Q: What does r²SCAN+rVV10 give for NaGdSe2 [R-3m] (at 600 K)?
A: The median phonon mean free path for heat conduction is 9.5 nm, the median speed of heat-carrying phonons is 1.8 km s⁻¹ and the κ-weighted median phonon relaxation time is 5.5 ps.

Q: What does r²SCAN with HSE06's shift give for Sb₃₇Ge₂₃Te₄₀ glass (remark: a learned potential made the glass)?
A: The n at 1550 nm is 5.384.

Q: What does DFT (LDA) give for ordered In₀.₅Ga₀.₅S [P2₁/m] (+1.6% biaxial strain in the (010) plane)?
A: The lowest q = 0 optical phonon frequency ν_opt (minus sign if imaginary) is 35.77 cm⁻¹.

Task: estimate the r²SCAN with HSE06 band edges result for O on N's site in Ba2MgC6O6N6 [R-3] (in equilibrium with the phases into which the crystal would decompose) (remark: further charges may be stable).
Answer: formation energy at the VBM for charge state 0 3.13 eV, formation energy at the VBM for charge state -1 7.32 eV and formation energy at the VBM for charge state -2 13.15 eV

Task: estimate the DFT (r2SCAN) result for AgHg₃O₆Sb [R3̄c].
Answer: shortest Sb–O bond length 2.00 Å, shortest Hg–O bond length 2.03 Å and shortest Ag–O bond length 2.55 Å

Q: What does r²SCAN+rVV10 with HSE06 band edges give for a Bi monovacancy in α-Bi₂Mg₃ (remark: further charges may be stable)?
A: The (+/0) donor level above the valence band is 0.24 eV and the (+/0) donor level below the conduction band is 0.00 eV.

Q: What does HSE06 + spin-orbit coupling give for holes in CaLa2B10O19 [C2] (remark: The holes are so heavy that they may hop rather than move in bands, which the calculation assumes)?
A: The thermopower at 600 K for a doping level of 1e+18 cm⁻³ is 820 μV/K, the thermopower at 600 K for a doping level of 1e+19 cm⁻³ is 622 μV/K, the thermopower at 600 K for a doping level of 1e+20 cm⁻³ is 424 μV/K and the thermopower at 600 K for a doping level of 1e+21 cm⁻³ is 229 μV/K.

Q: What does DFT (r2SCAN) give for AgCuSi₂Y [I4̄m2]?
A: The mean Bader charge on yttrium atoms is 1.72 e, the mean Bader charge on copper atoms is -0.17 e, the mean Bader charge on silver atoms is -0.55 e and the mean Bader charge on silicon atoms is -0.50 e.

Task: estimate the DFT (r2SCAN) result for RhScZr₂ [Immm].
Answer: resistivity × MFP, worst axis 19.7 ×10⁻¹⁶ Ω m²

Task: estimate the DFT (r2SCAN) result for Bi₂IrRhZr₂ [Pm].
Answer: mean Bader charge on zirconium atoms 1.65 e, mean Bader charge on rhodium atoms -1.32 e, mean Bader charge on iridium atoms -1.67 e and mean Bader charge on bismuth atoms -0.15 e

Q: What does DFT (r2SCAN) give for Au8Al2Sn [C2/m]?
A: The Bader volume averaged over Au sites is 20.8 Å3, the Bader volume averaged over Al sites is 6.2 Å3 and the Bader volume averaged over Sn sites is 19.0 Å3.

Q: What does DFT (r2SCAN) give for Sc8CP3Se4 [R-3m]?
A: The ωp is 3.71 eV, the rms electron group velocity at EF is 5.37 ×10⁵ m/s, the λ × ρ0 is 19.8 ×10⁻¹⁶ Ω m², the smallest principal plasma frequency is 3.02 eV, the maximum plasma frequency is 4.01 eV and the resistivity–mean free path product along the best axis is 17.1 ×10⁻¹⁶ Ω m².

Task: estimate the DFT (r2SCAN) result for Ga₂Rh₃Ti [Cmmm].
Answer: EFG tensor eigenvalue Vzz for Ti -0.50 ×10²¹ V/m², Ti-site field-gradient asymmetry parameter 0.20, abs(CQ) for Ti 2.99 MHz and highest zero-field quadrupole resonance frequency of the Ti nuclei 0.638 MHz

Task: estimate the r²SCAN + spin-orbit coupling result for electron transport in AuCsS [Cmcm].
Answer: thermopower at 900 K for a doping level of 1e+18 cm⁻³ -597 μV/K, thermopower at 900 K for a doping level of 1e+19 cm⁻³ -400 μV/K, thermopower at 900 K for a doping level of 1e+20 cm⁻³ -213 μV/K and thermopower at 900 K for a doping level of 1e+21 cm⁻³ -102 μV/K

Task: estimate the r²SCAN+rVV10 with HSE06 band edges result for Al on Sn's site in chalcopyrite CdSnP2 [I-42d].
Answer: (0/-) acceptor level above the valence band 0.03 eV and (0/-) acceptor level below the conduction band 1.17 eV

Task: estimate the DFT (PBEsol) result for CsO₄Se [P1̄].
Answer: bulk modulus 10 GPa

Q: What does DFT (r2SCAN) give for α-Hf2O(PO4)2 [C2/m]?
A: The per-axis rms displacement of Hf atoms from equilibrium at 298 K is 0.062 Å, the per-axis rms displacement of P atoms from equilibrium at 298 K is 0.066 Å and the per-axis rms displacement of O atoms from equilibrium at 298 K is 0.093 Å.

Task: estimate the HSE06 + spin-orbit coupling result for holes in the valence band of half-Heusler BiHfIr.
Answer: (PF/τ)_max (300 K) 5.1 ×10¹⁰ W/(m K² s), (PF/τ)_max (600 K) 20 ×10¹⁰ W/(m K² s) and (PF/τ)_max (900 K) 43 ×10¹⁰ W/(m K² s)

Task: estimate the hybrid DFT (HSE06) result for CrMoO4 [Cmmm].
Answer: ion-clamped dielectric constant 6.63, refractive index 2.57, birefringence 0.362, reflectivity below the band gap 0.194 and high-frequency polarizability α∞ 9.89 Å³ per formula unit

Task: estimate the DFT (r2SCAN) result for NbSi2 on SiGe(001).
Answer: interface energy per unit area 1.56 J/m2

Task: estimate the SOGGA result for Co₈Ir [I4/mmm].
Answer: formation energy from the elements 0.0 eV per atom

Q: What does r²SCAN+rVV10 give for C22H22Cl2CuN2O8S2 [P-1]?
A: The E above hull is 495 meV per atom, the crystal binding energy relative to isolated atoms is 4.59 eV per atom and the crystallographic density Dx is 1.79 g/cm³.

Q: What does modified Tersoff (force field) give for Si [Ia3̄] (+2.4% uniaxial strain along [001])?
A: The V/N is 18 A^3/atom.
Experimentally, unstrained Si (Ia-3) has a volume of 18.26 Å³/atom (diffraction).

Q: What does DFT (LDA) give for ordered ZnS₀.₅Te₀.₅ [P3m1] (remark: doubtful: the gap is so narrow that the bands may be crossed or inverted)?
A: The theoretical Eg^dir is 0.117 eV.